[HSE06] Rb₂HgNp₃O₁₂ (space group C2/m): calculated direct gap E_g^dir = 2.74 eV
[HSE06] HfV₂O₆ (space group C2/m): calculated direct gap E_g^dir = 3.00 eV, calculated E_gap with SO coupling = 2.96 eV
[HSE06] Na₂Si₃P₃ (space group C2/m): calculated direct gap E_g^dir = 2.02 eV, calculated E_gap with SO coupling = 1.85 eV
[HSE06] CsKVS3 (space group C2/m): calculated direct gap E_g^dir = 2.14 eV, calculated E_gap with SO coupling = 1.98 eV
[HSE06] C₉H₂₀N₂O₄ (space group Cmc2₁): calculated direct gap E_g^dir = 5.64 eV, calculated E_gap with SO coupling = 5.64 eV
[HSE06] Tl₄NpS₄ (space group C2/m): calculated direct gap E_g^dir = 1.99 eV
[r2SCAN+rVV10] K₃Tb₃ThSe₈ (space group R3̄m) (remark: 4f levels left out): calculated direct gap E_g^dir = 2.32 eV, calculated E_gap with SO coupling = 2.16 eV, calculated smallest same-k valence-to-conduction gap with SOC = 2.16 eV
[HSE06] Ba₂TiO₃(TeO₃) (space group R3): calculated direct gap E_g^dir = 3.94 eV, calculated E_gap with SO coupling = 3.52 eV, calculated smallest same-k valence-to-conduction gap with SOC = 3.77 eV
[HSE06] ScGaS3 (space group Pnma): calculated direct gap E_g^dir = 3.13 eV, calculated E_gap with SO coupling = 3.02 eV
[HSE06] BiSnF5 (space group C2/c): calculated direct gap E_g^dir = 4.20 eV, calculated E_gap with SO coupling = 3.32 eV, calculated smallest same-k valence-to-conduction gap with SOC = 3.34 eV
[HSE06, corrected for spin-orbit coupling] demicheleite-(Cl) (BiSCl) (space group Pnma) (remark: it relaxed far from the starting structure): calculated direct gap E_g^dir = 1.95 eV [measured: band gap 1.89 eV (experimental value quoted from Springer Materials)]
[r2SCAN+U] AgCuRh₂O₄ (space group P6̄m2): calculated direct gap E_g^dir = 1.26 eV